Computed values

As measured, MnScO3 (P21/c) has a Curie-Weiss temperature of -100 K (roughly, from the magnetic susceptibility). With r²SCAN+U, we obtain for MnScO₃ (space group P2₁/c) a TC of 33 K, a mean-field ordering temperature of 54 K, a Curie-Weiss temperature θCW of 53 K, an energy span of the magnon dispersion of 14 meV, a spin-wave exchange stiffness D of 15 meV Å² and an exchange stiffness constant of 0.44 pJ/m.
With r2SCAN, we obtain for BeS (space group P42/mnm) (+3% biaxial strain in the (001) plane) a perpendicular strain ε⊥ along the (001) normal of -1.386 %.
Calculations on Ni(VO)₂(PO₄)₂ (space group P2₁/c) with r²SCAN+U yield a nickel 3d occupation number per atom of 8.2, a VBM-referenced center of mass of the occupied Ni 3d partial DOS of -3.53 eV, a vanadium 3d occupation number per atom of 2.9, a VBM-referenced center of mass of the occupied V 3d partial DOS of -3.51 eV, a phosphorus 3p occupation number per atom of 1.0 and a VBM-referenced center of mass of the occupied P 3p partial DOS of -6.42 eV.
Calculations on I on Se's site in GaSe (space group P-6m2) (site 2g at 0 0 0.35) with r²SCAN+rVV10 with HSE06 band edges yield an emission FWHM at room temperature for hole capture in charge state 0 of 0.46 eV.
With PBEsol, we obtain for MgPd5Zn2 (space group I4/mmm) a cell volume per atom of 14.3 Å³ per atom.
Calculations on MnNi₂ZnN (space group P4/mmm) with r2SCAN yield a compression modulus of 182 GPa.
As measured, Ta2Al (P42/mnm) has a = 9.828, c = 5.232 Å (Nb2Al type). With PBE0, we obtain for sigma-Ta₂Al (space group P4₂/mnm) a unit cell dimension a of 9.916 Å and a unit-cell parameter c of 5.191 Å.
Calculations on ZrTi₂Ru (space group P4/mmm) with r2SCAN yield a unit cell dimension a of 3.103 Å, a unit-cell parameter c of 7.105 Å, a density of 6.990 g/cm³ and an average nearest-neighbour interatomic distance of 2.743 Å.